Simulation summary

crystal; space group; system; experiment; theory; result
VTl3F6; R-3m, No. 166; -; -; r2SCAN+U; calculated smallest valence-to-conduction band separation at the same k-point 1.91 eV
caesium metagermanate (Cs2GeO3); Cmce, No. 64; -; -; HSE; calculated smallest valence-to-conduction band separation at the same k-point 4.81 eV
Hf2VO6; P42/mnm; -; -; GGA-PBE; calculated smallest valence-to-conduction band separation at the same k-point 0.20 eV
Cs3SbO4; Pnma, No. 62; -; -; HSE; calculated smallest valence-to-conduction band separation at the same k-point 4.65 eV
AgRbBr3Cl; C2, No. 5; -; -; HSE; calculated smallest valence-to-conduction band separation at the same k-point 1.51 eV
CdNaAs; Pnma, No. 62; -; -; HSE; "calculated smallest valence-to-conduction band separation at the same k-point 0.19 eV; density ρ 5.09 g/cc; decomposition energy (negative if stable) -92 meV atom⁻¹"
sulvanite-type copper tantalum selenide; -; -; -; r²SCAN; calculated smallest valence-to-conduction band separation at the same k-point 2.23 eV
tetragonal BiLaOS2; -; -; band gap = 1.1 eV (layered BiS2-type, ceramic, 300 K, ultraviolet photoemission); HSE06+D3; "calculated smallest valence-to-conduction band separation at the same k-point 1.18 eV; calculated fundamental gap including spin–orbit effects 0.61 eV; density ρ 6.51 g/cc; decomposition energy (negative if stable) 9 meV atom⁻¹"
aluminium monosulfide (AlS); P6_3/mmc, No. 194; -; -; HSE; calculated smallest valence-to-conduction band separation at the same k-point 3.17 eV
KYBe2F8; I-4m2; -; -; HSE; "calculated smallest valence-to-conduction band separation at the same k-point 10.12 eV; density ρ 3.20 g/cc; decomposition energy (negative if stable) 61 meV atom⁻¹"
CuY2LiSe4; R3m, No. 160; -; -; HSE; calculated smallest valence-to-conduction band separation at the same k-point 2.60 eV
Ca3O2(OH)2; P63mc; -; -; HSE; calculated smallest valence-to-conduction band separation at the same k-point 5.83 eV
cotunnite HfO2; Pnma; -; HfO2 (monoclinic, P21/c): smallest direct gap = 5.61 eV (powder, 300 K, diffuse reflectance); r²SCAN; calculated smallest valence-to-conduction band separation at the same k-point 3.97 eV
Mo2PbTl2O8; R-3m, No. 166; -; -; HSE; calculated smallest valence-to-conduction band separation at the same k-point 4.30 eV
strontium tetrafluoroberyllate (SrBeF4); I4_1/amd, No. 141; -; -; r2SCAN0; "calculated smallest valence-to-conduction band separation at the same k-point 11.16 eV; density ρ 3.52 g/cc; decomposition energy (negative if stable) 28 meV atom⁻¹"
BeNaBN2; Pbcm, No. 57; -; -; HSE; calculated smallest valence-to-conduction band separation at the same k-point 3.07 eV
bismuth tungsten oxide (Bi2WO6); Aea2, No. 41; without spin polarization; -; r²SCAN; calculated smallest valence-to-conduction band separation at the same k-point 2.52 eV
manganese(IV) oxide (MnO2); P-3m1, No. 164; -; MnO2 (β, P42/mnm): band gap = 0.26 eV; GGA-PBE; calculated smallest valence-to-conduction band separation at the same k-point 0.64 eV
SnN2H4; Cmc2_1, No. 36; -; -; HSE; calculated smallest valence-to-conduction band separation at the same k-point 1.35 eV
ThSeO3F2; P-1, No. 2; -; -; HSE; calculated smallest valence-to-conduction band separation at the same k-point 5.98 eV
Zn2AgKF6; P4/mmm, No. 123; -; -; HSE; calculated smallest valence-to-conduction band separation at the same k-point 5.08 eV
barium diiodide (BaI2); P4_2/mnm, No. 136; -; -; GGA-PBE; calculated smallest valence-to-conduction band separation at the same k-point 3.86 eV
germanous chloride (GeCl2); Pnma, No. 62; -; -; HSE; calculated smallest valence-to-conduction band separation at the same k-point 3.88 eV
ZnIr2Se4; Fd-3m; -; -; HSE; calculated smallest valence-to-conduction band separation at the same k-point 1.69 eV